Formula; Symmetry; System; Functional; Remark; Result; experiment
ReSTe; F-43m; Cd substituting for Re, 1 in 16; LDA; doubtful: it includes the strain energy of another functional's geometry; substitution energy 2.35 eV; -
MoPt12In3; P4/mmm, no. 123; -; r²SCAN; -; "shear modulus 77.7 GPa; Young's modulus 209 GPa; Poisson ratio 0.35; density 18.1 g/cm³; hydrostatic bulk modulus 230 GPa; universal anisotropy index 0.25"; -
Sr2GaGeP; P21/m, no. 11; -; r2SCAN+rVV10 shifted to the HSE06 gap; -; "refractive index at long wavelengths 3.60; electronic permittivity 13.0; refractive index at 589 nm 3.36; birefringence at long wavelengths 1.075; birefringence at 589 nm 0.739; onset of direct absorption at 1 per μm 1.11 eV"; -
MgGa2Te4; I-4, no. 82; -; HSE06; -; theoretical band gap 2.18 eV; -
alpha-hafnium molybdate; -; chlorine on the oxygen site, most favourable growth environment for this defect, position 12i, (x, y, z) = (0.05, 0.36, 0.8); r2SCAN+rVV10 with HSE06 band edges; further charges may be stable; formation energy with Fermi level in mid gap 0.20 eV; -
TiTaC2; P4/mmm, no. 123; -; r²SCAN; -; "rms displacement along one axis at 298 K (Ti) 0.055 Å; rms displacement along one axis at 298 K (Ta) 0.050 Å; rms displacement along one axis at 298 K (C) 0.058 Å"; -
Ge3Si4C3; Cm, no. 8; under 8 GPa pressure; PET-OMAD-S (machine-learned potential); -; volume 13.4 Å³ per atom; -
Sm2Co(SO4)2(TeO3)2; P-1, no. 2; -; r2SCAN+U; -; "net moment without 4f moments 3 μB per formula unit; magnetisation without 4f moments 0.12 T"; -
dicopper tin trisulfide; Imm2, no. 44; -; PET-OMat-S (machine-learned potential); -; volume 20.4 Å³ per atom; Cu2SnS3 (Cc): volume 20.11 Å³/atom (diffraction)
TiMo2Al9; Fmmm, no. 69; -; HISS; -; elastic Debye temperature 670.6 K; -
CaAcRhZn; Amm2, no. 38; -; r²SCAN; -; "field gradient Vzz (Ca) -0.38 ×10²¹ V/m²; field gradient's asymmetry (Ca) 0.13; quadrupole coupling size (Ca) 0.379 MHz; highest NQR line (Ca) 0.081 MHz; field gradient Vzz (Ac) 10.4 ×10²¹ V/m²; field gradient's asymmetry (Ac) 0.65"; -
Fm-3m Na2Se(111) on R-3m Ba3P2O8(0001); -; -; r2SCAN+rVV10; -; "work of separation 0.510 J/m²; shortest distance across 2.26 Å; interface dipole 1.19 eV"; -
LaZrPt(112) surface; Pnma, no. 62; -; r²SCAN; -; work function 3.19 eV; -
GeSb4S7; P21/m; Sn on Sb's site, site 2e at 0.85 0.25 0.45, in the growth that favours it most; r2SCAN+rVV10 with HSE06 band edges; further charges may be stable; formation energy with Fermi level in mid gap 0.27 eV; -
Cu0.125Ni0.875O; Fm-3m, no. 225; random alloy; r2SCAN+U; -; volume 9.2 Å³ per atom; -
a-Si–Sc–Mg–O (25.4 at.% Si, 5.7 at.% Sc, 4.7 at.% Mg and 64.2 at.% O); -; -; HSE06; a learned potential made the glass; theoretical gap with tail states 5.668 eV; -
OsPdBi; F-43m; -; r2SCAN+SOC; -; "density of states within about 0.2 eV of the Fermi level 0.613 states/eV per atom; mean Fermi velocity 4.980 10⁵ m/s"; -
K2NaInP2; Ibam, no. 72; electrons; HSE06 + spin-orbit coupling; -; "Seebeck coefficient at 300 K (doping 1e+18 per cm³) -282 μV/K; Seebeck coefficient at 300 K (doping 1e+19 per cm³) -112 μV/K; Seebeck coefficient at 300 K (doping 1e+20 per cm³) -37 μV/K"; -
Li4SSe; P4/mmm; neutral Se interstitial, 48-atom cell, from the pure elements; N12; -; formation energy 1.80 eV; -
α-boron; -; -; HSE06; -; theoretical least direct gap 2.50 eV; B (amorphous): smallest direct gap 2.08 eV (298 K, onset of direct absorption, tentative assignment, 0.37 um film, optical absorption)
YScAu2; Amm2; -; r²SCAN; -; theoretical band gap with spin-orbit coupling 0.00 eV; -
Ba3Eu2Si2N6; C2/c, no. 15; -; r2SCAN shifted to the HSE06 gap; -; "refractive index at long wavelengths 2.69; electronic permittivity 7.23; refractive index at 589 nm 1.87; birefringence at long wavelengths 0.172; birefringence at 589 nm 0.299; onset of direct absorption at 1 per μm 1.18 eV"; -
MnSnN2; I-42d, no. 122; at the lattice parameters of ZnSnN2; r²SCAN; -; lowest optical phonon at the zone centre (negative if imaginary) 135.4 cm⁻¹; -
TaSi3C2Ge2; P-4m2, no. 115; -; MS2; doubtful; density of states within about 0.2 eV of the Fermi level 0.335 states/eV per atom; -